First-principles data

According to r2SCAN+rVV10, Sc5SbSe4 (R-3m, no. 166) has a bulk modulus of 84 GPa. According to r2SCAN, K2SbO2(PO4) (Pnma, no. 62) has a bulk modulus of 46 GPa. According to r2SCAN, NaZnSb (Pbca) has a bulk modulus of 44 GPa. At the PBEsol level, TiNbN (P4/nmm, no. 129) (on the lattice of ZrNbN) shows a bulk modulus of 124 GPa. According to PBEsol, MnFePdGa (F-43m, no. 216) has a bulk modulus of 195 GPa. According to r2SCAN, G-phase Ta6Fe16Si7 (Fm-3m, no. 225) has a bulk modulus of 193 GPa. At the r2SCAN+rVV10 level, MgH2P2O6·4H2O (P-1) shows a bulk modulus of 41 GPa. According to r2SCAN, BaHgS2 (Pmc21, no. 26) has a bulk modulus of 39 GPa. At the r2SCAN level, CaGa2Ge2 (P-3m1) shows a bulk modulus of 58 GPa. At the r2SCAN level, Li2ZrN2 (P-3m1) shows a bulk modulus of 143 GPa. At the r2SCAN+rVV10 level, cubic inverse perovskite Sr3GeO shows a bulk modulus of 53 GPa. At the r2SCAN level, V2ZnC (R3m, no. 160) shows a bulk modulus of 173 GPa. According to r2SCAN, MgNiSb2 (P-3m1, no. 164) has a bulk modulus of 72 GPa. At the r2SCAN+U level, Ba3YFe2O9 (P3m1, no. 156) shows a bulk modulus of 119 GPa. In the lab, RbCl (Fm-3m) shows a bulk modulus of 15.6 GPa (NaCl structure, 298 K, adiabatic). According to B3LYP, rock-salt rubidium chloride has a bulk modulus of 14 GPa. According to r2SCAN+rVV10, cubic rubidium lead trichloride has a bulk modulus of 26 GPa. At the r2SCAN level, Sc5MnRh6 (Immm, no. 71) shows a bulk modulus of 153 GPa. At the PET-OMAD-S (machine-learned potential) level, SrSn2Se3 (Pmc21, no. 26) shows a bulk modulus of 39 GPa. At the r2SCAN level, Pd5AgAs (P4/mmm, no. 123) shows a bulk modulus of 153 GPa. According to r2SCAN+rVV10, elpasolite Cs2KScCl6 has a bulk modulus of 23 GPa. According to r2SCAN, CuMnCr4Se8 (F-43m, no. 216) has a bulk modulus of 76 GPa. According to r2SCAN, HoCo2Si2 (I4/mmm, no. 139) has a bulk modulus of 162 GPa. As measured, WN (P-6m2) has a bulk modulus of 383 GPa. According to PBEsol, δ-WN (P-6m2) has a bulk modulus of 407 GPa. According to r2SCAN, Sc4MgPd2Ag (R-3m) has a bulk modulus of 91 GPa.